Calculated properties

We ran r2SCAN+rVV10 on Mn3Ta2O8 (space group I4_1/a, No. 88) and found that its unit-cell parameter a is 11.187 Å and its lattice parameter c is 9.768 Å. Experiment gives it a = 11.213, c = 9.772 Å (100 K, diffraction).
We ran DFT-r2SCAN on Pd8As2Se (space group C2/m, No. 12) and found that its volume is 15.7 A^3/atom.
When CsLiHfBr4Cl2 (space group C2, No. 5) is calculated with rev-vdW-DF2 (remark: doubtful), the me* is 2.48 m0.
When post-perovskite CaPtO3 is calculated with a thermal average over PBEsol's bands (fitted to HSE06's, with spin-orbit coupling), the m*h,cond (HSE06 bands) is 3.034 m0.
When HfMnP (space group Pnma) (double counting: fixed, bands: r2scan, kelvin: 600) is calculated with r2SCAN+DMFT at 600 K with a fixed double counting, the DMFT magnetic-ion character of the band-edge states (lesser of the two edge values, 0 if there is no gap or a broad band defines it) is 0.00 %.
We ran r2SCAN+U on NiPt2F8 (space group C2/m, No. 12) and found that its closest Pt–F contact distance is 1.95 Å and its closest Ni–F contact distance is 1.96 Å.
When BaPdO3 (space group P6_3/mmc, No. 194) is calculated with DFT-PBEsol, the lowest zone-centre optic mode frequency (negative when imaginary) is -60.56 cm^-1.
We ran DFT-r2SCAN on Sr2PdF6 (space group Cmce, No. 64) and found that its specific heat cv at 298 K is 0.500 J g⁻¹ K⁻¹.
We ran DFT-r2SCAN on In3GeO6 (space group Cmc2_1, No. 36) and found that its N(EF) is 0.099 per eV per atom.
We ran r2SCAN+U+rVV10 and HSE06 on NH4Ni(HCO2)Cl2 (space group C2/c, No. 15) and found that its wavenumber of the most intense infrared band is 3096 cm^-1, its intensity of the strongest IR band is 1947 km/mol, its combined IR intensity of all vibrational modes is 7785 km/mol and its highest infrared-active longitudinal optical mode frequency is 3422 cm^-1.
When K6Te2Se (space group Immm, No. 71) is calculated with r2SCAN+rVV10, the number of electrons in occupied 4p states per Se atom is 5.4 and the VBM-referenced center of mass of the occupied Se 4p partial DOS is -0.32 eV.
We ran DFT-r2SCAN on Ag2Mn3S6 (space group C2/m, No. 12) (evaluated at temperature T = 300 K) and found that its 50% thermal conductivity accumulation frequency at 100 nm grain size is 115 cm^-1 and its 90% thermal conductivity accumulation frequency at 100 nm grain size is 257 cm^-1.
When La2Ag2GeSi (space group P3m1) is calculated with DFT-r2SCAN, the volume-normalised absorption cross-section of a small spherical particle in water over 400–700 nm is 17 μm²/μm³ and the volume-normalised absorption cross-section of a small spherical particle in water over 700–1350 nm is 3.2 μm²/μm³.
We ran DFT-HSE06 on CsYP2Se4S3 (space group C2, No. 5) and found that its calculated minimum direct band gap is 2.50 eV and its calculated energy gap including spin-orbit interaction is 2.49 eV.
We ran DFT-HSE06 on a Mo-for-Hf substitution (MoHf) in a-Hf2Si2N2O5 (mean across sites) (remark: this method missed its lab check in oxides; a learned potential made the glass) and found that its Et − EV, vertical transition 0 → -1 is 3.86 eV, its 0 → -1 charge transition level below the conduction band bottom, atoms fixed in the relaxed structure of charge state 0 is 0.54 eV, its Et − EV, vertical transition -1 → 0 is 1.67 eV and its -1 → 0 charge transition level below the conduction band bottom, atoms fixed in the relaxed structure of charge state -1 is 2.71 eV.
We ran DFT-PBEsol on the (100) surface plane of Ti2NbB4 (space group Immm, No. 71) (d_slab = 7.6 Å) and found that its γ_surf is 3.70 J/m^2.